{"compound": "HfPo", "space_group": "P63/mmc", "measured": "volume = 23.95 Å³/atom (diffraction)", "method": "PET-MAD-S 1.6 (machine-learned potential)", "atomic volume [Å³ per atom]": 25}
{"compound": "scheelite-type AsO4Sm", "system": "at 600 K", "method": "DFT-r2SCAN", "median heat-carrier MFP [nm]": 20, "median group velocity of heat-carrying phonons [km s⁻¹]": 3.0, "median relaxation time of heat-carrying phonons [ps]": 5.1}
{"compound": "B3CsO9Zn4", "space_group": "P2/c", "method": "DFT-r2SCAN", "vibrational Helmholtz free energy at 50 K [meV per atom]": 87, "vibrational Helmholtz free energy at 100 K [meV per atom]": 85, "vibrational Helmholtz free energy at 200 K [meV per atom]": 74, "vibrational Helmholtz free energy at 298 K [meV per atom]": 56, "vibrational Helmholtz free energy at 600 K [meV per atom]": -31, "vibrational Helmholtz free energy at 1000 K [meV per atom]": -197}
{"compound": "Al3As4Ga2Sb", "space_group": "Imm2", "method": "DFT-r2SCAN", "computed direct band gap [eV]": 1.180}
{"compound": "Pr2Ta2O7Cl2", "space_group": "C2/m", "method": "DFT-r2SCAN", "static εr": 25}
{"compound": "glassy AlSiOxNy (Al:Si = 50:50, O:N = 94:6)", "method": "r2SCAN+rVV10", "remark": "a learned potential made the glass", "mean Born charge of Al [e]": 2.72, "mean Born charge of N [e]": -2.04, "mean Born charge of O [e]": -1.72, "mean Born charge of Si [e]": 3.19}
{"compound": "CoCuNi", "space_group": "P3m1", "method": "DFT-r2SCAN", "unscreened Drude ħω_p [eV]": 5.08, "minimum principal-axis bare plasma energy ħω_p,min [eV]": 2.74, "lowest plasmon energy [eV]": 11.27, "localised surface plasmon Q factor (−ε1/ε2) for 633 nm light": 0.63, "solar-weighted absorptance of an optically thick sample [%]": 29, "visible transmittance T_vis at a film thickness of 10 nm [%]": 20}
{"compound": "perovskite AlNTi3", "method": "r2SCAN+DMFT at 600 K with a fixed double counting, paramagnetic", "DMFT gap in the paramagnetic phase [eV]": 0.0, "effective mass enhancement from dynamical mean-field theory": 1.21}